When Y3C4 (space group P4/mnc) is calculated with r2SCAN, the root-mean-square displacement of Y along one axis at 298 K is 0.067 Å and the root-mean-square displacement of C along one axis at 298 K is 0.085 Å. When orthorhombic bismuth titanate (space group Aea2) is calculated with DD-r2SCANH with spin-orbit coupling, the calculated energy gap is 3.80 eV. Experiment gives it a band gap of 3.33 eV (orthorhombic layered perovskite (Aurivillius), powder, UV-vis diffuse reflectance spectroscopy). When zircon lutetium orthovanadate (under uniaxial strain of +2% in the [110] direction, other dimensions fixed) is calculated with r2SCAN, the wavenumber of the lowest-lying optical phonon at the Brillouin zone centre (negative if imaginary) is 104.1 cm⁻¹, the average ε∞ is 4.097 and the isotropically averaged refractive index n(λ → ∞) is 2.024. When BaMgAl₂Si (space group Imm2) is calculated with r2SCAN, the electronic DOS in a window of about ±0.2 eV centered on the Fermi energy is 0.256 states/eV per atom. We ran PBEsol0 on La3Cu3Bi4 (space group I-43d) and found that its calculated smallest valence-to-conduction band gap at the same k-point is 1.232 eV. When CeCr(BO3)2 (space group R-3) is calculated with r2SCAN+U, the VB1–VB2 splitting in the spin channel of the VBM is 1.53 eV and the energy offset to the valence-band maximum of the other spin channel is 2.59 eV. We ran r2SCAN on Cu₂C₃N₃H₃I₂ (space group Cmc2₁) and found that its energy above hull (E_hull) is 179 meV/atom, its cohesive energy is 4.23 eV atom⁻¹, its density is 3.69 g cm⁻³ and its ΔHf (incl. SOC) is -0.027 eV atom⁻¹. We ran r2SCAN on Sr₄InSn₃ (space group Pmm2) and found that its Fermi-level DOS projected onto Sr 4d orbitals (per eV per Sr atom) is 0.25, its Fermi-level DOS projected onto In 5s orbitals (per eV per In atom) is 0.013, its Fermi-level DOS projected onto In 5p orbitals (per eV per In atom) is 0.41, its Fermi-level DOS projected onto Sn 5s orbitals (per eV per Sn atom) is 0.012 and its Fermi-level DOS projected onto Sn 5p orbitals (per eV per Sn atom) is 0.16. We ran r2SCAN on TiP₄O₁₂ (space group C2/c) and found that its electron effective mass m* is 5.30 m_e. When Cu2ZnSiTe2Se2 (space group C2) is calculated with r2SCAN, the mh at 20° to the (001) plane normal is 0.53 m_e, the hole effective mass along b is 0.61 m_e and the hole band mass in a direction inclined at 20° to [100] is 0.86 m_e. We ran PBEsol+DMFT at 600 K with a fixed double counting on Mn₅Ge (space group Cmmm) and found that its magnetic-ion PDOS normalized to the total DOS at the poorer DMFT gap edge (0 when the gap is absent or determined by a wide band) is 0.00 % and its DMFT lasting moment m averaged over the Mn sites is 3.10 μ_B. We ran r2SCAN on Ba₈Pt₄Ag (space group Cm) and found that its density of states at the Fermi level is 0.42 per eV per atom.